Calculated properties

Calculations on trigonal CoCuP₄W₂ (P3̄m1, no. 164) with r²SCAN yield a phonon-limited in-plane resistivity ρ_ab at 300 K of 27.29 μΩ-cm, a ρ_c (phonon-limited, 300 K) of 90.66 μΩ-cm, a λ of 0.402 and an electron MFP at 300 K of 5.226 nm. Calculations on tetragonal Ba₂Ga₃Ge₄Mg (P4̄m2, no. 115) with r²SCAN yield an interband imaginary permittivity ε″ at 0.5 eV of 26, an interband imaginary permittivity ε″ at 0.75 eV of 23, an interband imaginary permittivity ε″ at 1 eV of 19, an interband imaginary permittivity ε″ at 1.25 eV of 14, an interband imaginary permittivity ε″ at 1.5 eV of 16 and an interband imaginary permittivity ε″ at 2 eV of 21. With r²SCAN, we obtain for a (001) slab of orthorhombic Al₂Ge₂Sr₃ (Immm, no. 71) (Sr termination above Ge) a direction-averaged surface stress (tensile positive) of 0.9 N/m. With r²SCAN, we obtain for SrMg9Al3 (C2/m) an average Bader volume per Sr atom of 22.0 Å3, an average Bader volume per Mg atom of 12.3 Å3 and an average Bader volume per Al atom of 51.2 Å3. Calculations on Sr2YBiSe5 (C2/m) with r²SCAN yield a calculated min. direct gap of 2.36 eV. With r²SCAN+rVV10, we obtain for monoclinic Br₆PbPd (C2/c, no. 15) an average electron effective mass of 1.60 m_0. With HSE, we obtain for trigonal As₂O₈TaTl (P3̄m1, no. 164) a calculated bandgap energy of 4.58 eV. Calculations on tetragonal Cu₄Zn₃ (I4/mmm, no. 139) with r²SCAN yield a plasma frequency of 8.95 eV, an rms band velocity at the Fermi level of 12.2 ×10⁵ m/s, a bulk resistivity × electron mean free path of 7.67 ×10⁻¹⁶ Ω m², a lowest plasma frequency ω_p of 8.89 eV, a ħω_p (max) of 8.98 eV and a ρ_0λ along the best axis of 7.46 ×10⁻¹⁶ Ω m². Calculations on Sr3Sc(BO3)3 (R-3) with r²SCAN yield a static ε_r of 11.1. Calculations on tetragonal ErIrSi₃ (I4mm, no. 107) with PBEsol+SOC yield a net spin moment of 0.48 μB/atom. With vdW-DF2, we obtain for monoclinic CuFe₃NiPt (Pm, no. 6) a net spin moment of 1.47 μB/atom. With HSE, we obtain for Tl4AsP3S8Se8 (C2) (on the lattice of In4AsP3S8Se8) a calculated direct gap E_g,dir of 1.781 eV. With r²SCAN+rVV10, we obtain for K3Sb (P63/mmc) a volume of 42.0 Å³ per atom. As measured, K3Sb (P63/mmc) has a volume of 42.02 Å³/atom (diffraction). With r²SCAN, we obtain for monoclinic H₂O₁₃Ti₆ (C2/m, no. 12) a V_zz at the H nucleus of 3.83 ×10²¹ V/m², a (V_xx − V_yy)/V_zz at the H site of 0.04, a H NQCC (absolute value) of 0.265 MHz and a highest ν_NQR(H) of 0.201 MHz. With Boltzmann equation in r²SCAN+rVV10, we obtain for monoclinic BrGaHg₂Te₃ (P2₁, no. 4) (temperature: 300) an average lattice thermal conductivity at 300 K (r2SCAN+rVV10) of 0.40 W/mK, a lowest directional κ_L at 300 K (r2SCAN, phonon BTE) of 0.35 W/mK, a max-to-min anisotropy ratio of the phonon thermal conductivity at 300 K from r²SCAN BTE calculations of 1.38, a r2SCAN BTE mode-averaged phonon linewidth normalized by frequency at 300 K of 4.78 % and a proportion of κ_L due to wave-like phonon tunnelling at 300 K (Boltzmann equation, r2SCAN) of 18.13 %. Calculations on negative charge carriers (e⁻) in orthorhombic GeRuTi (Ima2, no. 46) with r²SCAN with spin–orbit coupling (remark: The undoped crystal's own electrons and holes change the coefficient by 10 μV/K or more up to 10²¹ per cm³ at 300 K, up to 10²¹ at 600 K and up to 10²¹ at 900 K, and the second set's often at heavier doping and lower temperature too. Those values, of which some even have their sign reversed, hang on the overlap, and on giving electrons and holes the same relaxation time. HSE06 gives these bands no gap) yield a peak relaxation-time-normalized power factor at 300 K of 0.0031 ×10¹⁰ W/(m K² s), a peak relaxation-time-normalized power factor at 600 K of 0.19 ×10¹⁰ W/(m K² s) and a peak relaxation-time-normalized power factor at 900 K of 0.56 ×10¹⁰ W/(m K² s). Calculations on the junction between Ge and AlPSb (25% Sb), coherently strained to (110)-oriented AlP₀.₇₅Sb₀.₂₅ with HSE06 with spin–orbit coupling (remark: this method failed a lab check: barrier for electrons) yield a band offset CBM(AlP₀.₇₅Sb₀.₂₅) − CBM(Ge) of -0.222 eV. With r²SCAN, we obtain for tetragonal GaO₆TiV (P4₂nm, no. 102) a bulk modulus of 210 GPa. Calculations on rhombohedral Dy(HCO₂)₃ (R3m, no. 160) with HSE (remark: 4f levels left out) yield a calculated min. direct gap of 5.84 eV and a calculated band gap including spin-orbit coupling of 5.84 eV. Calculations on tetragonal CaFeGeO₆Sr (P4₂/mmc, no. 131) with GGA-PBEsol yield a N(E) within ~0.4 eV of E_F of 0.285 states/eV per atom, a largest local magnetic moment (spin contribution) of 2.991 Bohr magnetons and a total energy with respect to the F4̄3m-ordered phase of -10.90 meV/atom. With r²SCAN, we obtain for trigonal Ba₃Ga₂O₈Ti (P3̄m1, no. 164) a V_zz at the Ga nucleus of -10.2 ×10²¹ V/m², a (V_xx − V_yy)/V_zz at the Ga site of 0.00, a Ga NQCC (absolute value) of 42.0 MHz, a highest ν_NQR(Ga) of 21.0 MHz, a V_zz at the Ti nucleus of -0.62 ×10²¹ V/m² and a (V_xx − V_yy)/V_zz at the Ti site of 0.00. With r²SCAN+rVV10, we obtain for monoclinic C₁₂H₁₄N₂O (P2₁, no. 4) a bulk modulus of 12 GPa. With r²SCAN+rVV10, we obtain for BaAl3Br12 (R3c) a volume of 40.0 Å³ per atom. With r²SCAN, we obtain for monoclinic Mg₂NiZn₂ (C2/c, no. 15) a width of the photon-energy range with hyperbolic dispersion of 0.00 eV and a mean interband ε″ (800–2500 nm) of 50. With r²SCAN, we obtain for the (110) surface of YVO4 (I41/amd) (ending in 2 O over YV) an E_SS − E_V (filled surface states) of 0.33 eV and a direction-averaged surface stress (tensile positive) of 1.7 N/m. With Boltzmann equation in PET-OMat, on a structure that the potential relaxed and DFT didn't, we obtain for monoclinic Mg₂Ni₃O₆ (C2, no. 5) (temperature: 300) (remark: without scattering by spins) a κ_lat along the b axis at 300 K from the phonon Boltzmann equation with a machine-learned potential of 5.20 W/mK. Calculations on orthorhombic Ag₂ClNO₃ (Pnma, no. 62) with r²SCAN (remark: has imaginary modes) yield an optical permittivity ε_opt of 3.75, an index of refraction of 1.94, a birefringence of 0.157, a below-gap reflectance of 0.102, an electronic contribution to the polarizability of 11.9 Å³ per formula unit and a highest LO frequency of the IR-active modes of 1407 cm⁻¹. With r²SCAN, we obtain for monoclinic Ca₂Ga₂In₃ (C2/m, no. 12) an elastic stiffness C11 of 77.6 GPa, an elastic stiffness C12 of 27.2 GPa, an elastic stiffness C13 of 28.2 GPa, an elastic stiffness C22 of 93.4 GPa, an elastic stiffness C23 of 24.6 GPa and an elastic stiffness C33 of 93.7 GPa. With r²SCAN+rVV10, we obtain for triclinic C₁₈H₁₆BrS₈ (P1̄, no. 2) a plasma frequency of 0.78 eV, an rms band velocity at the Fermi level of 1.49 ×10⁵ m/s, a bulk resistivity × electron mean free path of 128 ×10⁻¹⁶ Ω m², a lowest plasma frequency ω_p of 0.05 eV, a ħω_p (max) of 1.15 eV and a ρ_0λ along the best axis of 64.2 ×10⁻¹⁶ Ω m². With HSE, we obtain for bromine on the tellurium site (Br_Te) in tetragonal Ag₂Pd₅Te (I4mm, no. 107) (site fraction 1/4) a N(E) within ~0.4 eV of E_F of 0.312 states/eV per atom. With r²SCAN, we obtain for tetragonal Ga₂InSr₅ (I4/mcm, no. 140) a logarithmic volume derivative of the magnetic moment of -0.13 and a bulk modulus of 25.6 GPa. Calculations on R3m GeTe(11-20) on Pnma SrHfO3(010) with r²SCAN+rVV10 yield a work of separation W_sep of 0.70 J m-2, a closest atomic contact across the interface of 1.90 Å and an interface dipole Δ of 1.17 eV.